[r²SCAN+D3(BJ)] ZrTiVS6 in Cm, on the lattice of ZrTiVSe6: largest atomic spin magnetic moment = 1.091 Bohr magnetons
[DFT-LDA] AgNiI4 (silver nickel iodide) in C2, +1.5% shear deformation between [010] and [100]: largest atomic spin magnetic moment = 1.072 Bohr magnetons
[HSE06 hybrid DFT] pyrochlore O7V2Y2, at p = 1.5 GPa: largest atomic spin magnetic moment = 0.998 Bohr magnetons
[SCAN+rVV10] CaCoF5 (calcium cobalt fluoride) in Immm: largest atomic spin magnetic moment = 3.222 Bohr magnetons
[r2SCAN meta-GGA] Ac8Mg4NNi4O23 in P4mm: largest atomic spin magnetic moment = 0.615 Bohr magnetons
[HSE06 hybrid DFT] BrCaI2Rb in P21/m, Te(Br), 1 of 6 replaced (remark: doubtful: the result may have an error that comes from the set-up or the analysis): largest atomic spin magnetic moment = 0.620 Bohr magnetons
[r²SCAN+rVV10] Ba3Mn2WO9 (barium manganese tungsten oxide) in P-3m1: largest atomic spin magnetic moment = 3.576 Bohr magnetons
[HSE06+D3(BJ)] Pt3S4Se6V2 in P3m1: largest atomic spin magnetic moment = 1.366 Bohr magnetons
[v2-sregTM] Np2Se5 (neptunium selenide) in P42/nmc, (001) surface plane, film thickness 15.5 Å (remark: doubtful: the k-mesh, or the interpolation on it, may be too coarse): largest atomic spin magnetic moment = 3.452 Bohr magnetons
[r2SCAN meta-GGA] AlMnSb2O8 in Cmmm, on the lattice of CrMnSb2O8: largest atomic spin magnetic moment = 3.761 Bohr magnetons
[r²SCAN+rVV10] ordered MnS0.5Te0.5 in I-42d (remark: not the ground state): largest atomic spin magnetic moment = 4.471 Bohr magnetons
[HSE06 hybrid DFT] AlB2FeO6 in R-3 (remark: not the ground state): largest atomic spin magnetic moment = 4.254 Bohr magnetons
[HSE06 hybrid DFT] CrIO6Tl in C2, spin-parallel state: largest atomic spin magnetic moment = 2.020 Bohr magnetons
[PBE+U] Sr4CoVO8 (strontium cobalt vanadium oxide) in Pmmn: largest atomic spin magnetic moment = 2.230 Bohr magnetons
[r2SCAN meta-GGA] L12 Pd3V, under biaxial strain of +1% in the (001) plane, other dimensions fixed: largest atomic spin magnetic moment = 1.671 Bohr magnetons
[r2SCAN meta-GGA] pyrophanite (MnTiO3) in R-3: largest atomic spin magnetic moment = 4.240 Bohr magnetons [observed: ordered moment = 4.55 μB (powder, for Mn, 4.2 K, neutron diffraction)]